Calculated properties

[r2SCAN meta-GGA] Hf3Pd2Si3 in Cmcm, orthorhombic: E_hull = 35 meV per atom, cohesive energy (E_coh) = 6.08 eV/atom, total DOS at the Fermi energy = 0.34 per eV per atom, bare Sommerfeld coefficient = 6.40 mJ/(mol K²), volumetric mass density = 10.54 g/cm³, formation energy per atom including spin-orbit coupling = -0.912 eV/atom
[r2SCAN meta-GGA] Sc3RuCu2 in Cmmm: E_hull = 12 meV per atom, cohesive energy (E_coh) = 4.77 eV/atom, total DOS at the Fermi energy = 0.65 per eV per atom, bare Sommerfeld coefficient = 9.24 mJ/(mol K²), volumetric mass density = 6.00 g/cm³
[r2SCAN meta-GGA] La2Ag3ZnGa4 in P-4m2: E_hull = 63 meV per atom, cohesive energy (E_coh) = 3.38 eV/atom, total DOS at the Fermi energy = 0.46 per eV per atom, bare Sommerfeld coefficient = 10.9 mJ/(mol K²), volumetric mass density = 7.54 g/cm³
[PBEsol+DMFT] AgCo6 in C2/m, monoclinic, using the Co6Cu cell parameters: γ = 88.20 mJ/(mol K²)
[PBEsol+DMFT] C4MoSiZr2 in P3m1, trigonal: γ = 10.320 mJ/(mol K²)
[r2SCAN+rVV10] Ca5MgTe6 in C2/m, monoclinic: CV,m at 50 K = 126 J/(mol K), CV,m at 100 K = 226 J/(mol K), CV,m at 200 K = 277 J/(mol K), CV,m at 298 K = 289 J/(mol K), CV,m at 600 K = 296 J/(mol K), CV,m at 1000 K = 299 J/(mol K)
[r2SCAN meta-GGA] YIrIn5 in P4/mmm: E_hull = 0.0 meV per atom, cohesive energy (E_coh) = 3.80 eV/atom, total DOS at the Fermi energy = 0.31 per eV per atom, bare Sommerfeld coefficient = 5.04 mJ/(mol K²), volumetric mass density = 8.85 g/cm³, formation energy per atom including spin-orbit coupling = -0.482 eV/atom
[r2SCAN meta-GGA] Cu2MgSr2 in Immm, orthorhombic: E_hull = 69 meV per atom, cohesive energy (E_coh) = 2.64 eV/atom, total DOS at the Fermi energy = 0.56 per eV per atom, bare Sommerfeld coefficient = 6.60 mJ/(mol K²), volumetric mass density = 4.09 g/cm³
[r2SCAN meta-GGA] C2Ca2CoN2 in Ibam, orthorhombic: E_hull = 9 meV per atom, cohesive energy (E_coh) = 5.50 eV/atom, total DOS at the Fermi energy = 0.26 per eV per atom, bare Sommerfeld coefficient = 4.34 mJ/(mol K²), volumetric mass density = 3.63 g/cm³
[r2SCAN meta-GGA] AlFe6Ga2 in C2/m, monoclinic: E_hull = 35 meV per atom, cohesive energy (E_coh) = 4.26 eV/atom, total DOS at the Fermi energy = 0.32 per eV per atom, bare Sommerfeld coefficient = 6.84 mJ/(mol K²), volumetric mass density = 7.39 g/cm³
[PBEsol+DMFT] CoIr10Ni in I4/mmm, tetragonal: γ = 50.59 mJ/(mol K²)
[r2SCAN meta-GGA] CuInAl4S8 in R3m: CV,m at 50 K = 50 J/(mol K), CV,m at 100 K = 146 J/(mol K), CV,m at 200 K = 262 J/(mol K), CV,m at 298 K = 304 J/(mol K), CV,m at 600 K = 337 J/(mol K), CV,m at 1000 K = 344 J/(mol K)
[PBEsol+DMFT] Au3PdZr2 in P4mm, tetragonal: γ = 5.580 mJ/(mol K²)
[r2SCAN+rVV10] AuBaBiPtSb in P2_1/m, monoclinic: E_hull = 8 meV per atom, cohesive energy (E_coh) = 4.25 eV/atom, total DOS at the Fermi energy = 0.33 per eV per atom, bare Sommerfeld coefficient = 3.90 mJ/(mol K²), volumetric mass density = 11 g/cm³, formation energy per atom including spin-orbit coupling = -0.710 eV/atom
[r2SCAN meta-GGA] As2CaIrRu in I-4m2, tetragonal: E_hull = 32 meV per atom, cohesive energy (E_coh) = 4.95 eV/atom, total DOS at the Fermi energy = 0.37 per eV per atom, bare Sommerfeld coefficient = 4.35 mJ/(mol K²), volumetric mass density = 8.54 g/cm³, formation energy per atom including spin-orbit coupling = -0.689 eV/atom
[r2SCAN meta-GGA] Ga2S3 (gallium sesquisulfide) in Imm2, orthorhombic: lowest zone-center optical phonon frequency (negative if imaginary) = 85.29 cm^-1, αV/3 (300 K) = 8.482 10⁻⁶/K, mode-averaged Grüneisen parameter at room temperature = 0.554, isobaric heat capacity Cp at room temperature = 111.00 J/(mol K), S(298.15 K) = 140.70 J/(mol K); vs measured: Ga2S3 (Cc): standard entropy = 139.75 J/(mol K) (298 K); Ga2S3 (monoclinic ordered metal-deficient zinc blende, Cc): heat capacity = 112.6 J/(mol K) (powder, 298 K, Tian-Calvet and relaxation calorimetry)
[PBEsol+DMFT] CoSi2Zr2 in Immm, orthorhombic: γ = 8.050 mJ/(mol K²)
[harmonic phonons in HSE06 (as a correction to r2SCAN's)] alpha-As2BaZn2 in Pnma, orthorhombic: lattice vibrational entropy at 298 K from HSE06 harmonic phonons = 197.0 J/(mol K), HSE06 harmonic constant-volume heat capacity CV at 298 K = 120.0 J/(mol K), upper-to-lower edge frequency ratio of the lowest phonon band gap (HSE06, 1 if no gap) = 1, highest zone-centre mode wavenumber from HSE06 neglecting LO/TO splitting = 228 cm^-1, minimum phonon frequency ω_min from the HSE06 hybrid functional (negative if imaginary, otherwise 0) = 0 cm^-1, HSE06 frequency of the softest zone-centre optic mode (negative when imaginary) = 48 cm^-1
[r2SCAN meta-GGA] Pt3Sn4U3 in I-43d, cubic: E_hull = 16 meV per atom, cohesive energy (E_coh) = 5.32 eV/atom, total DOS at the Fermi energy = 0.97 per eV per atom, bare Sommerfeld coefficient = 22.9 mJ/(mol K²), volumetric mass density = 12.51 g/cm³, formation energy per atom including spin-orbit coupling = -0.679 eV/atom
[PBEsol+DMFT] CuNiO2 in C2/m, monoclinic: γ = 35.804 mJ/(mol K²)
[r2SCAN+rVV10] Cr2Te6V in C2/m, monoclinic: E_hull = 50 meV per atom, cohesive energy (E_coh) = 3.44 eV/atom, total DOS at the Fermi energy = 0.37 per eV per atom, bare Sommerfeld coefficient = 7.92 mJ/(mol K²), volumetric mass density = 6.53 g/cm³, formation energy per atom including spin-orbit coupling = -0.388 eV/atom
[r2SCAN+rVV10] amorphous Ta0.74Zr0.21Si0.05O2.37 (remark: a learned potential made the glass): S_vib at room temperature = 2.39 k_B per atom, zero-point energy (ZPE) = 72.7 meV per atom
[r2SCAN meta-GGA] Au2CuPd2 in C2/m, monoclinic: E_hull = 28 meV per atom, cohesive energy (E_coh) = 3.89 eV/atom, total DOS at the Fermi energy = 0.33 per eV per atom, bare Sommerfeld coefficient = 3.90 mJ/(mol K²), volumetric mass density = 14.51 g/cm³, formation energy per atom including spin-orbit coupling = -0.114 eV/atom
[PBEsol+DMFT] CoMoNb2 (1 1 0) surface in P4/mmm, tetragonal, film thickness 4.5 Å: γ = 10.740 mJ/(mol K²)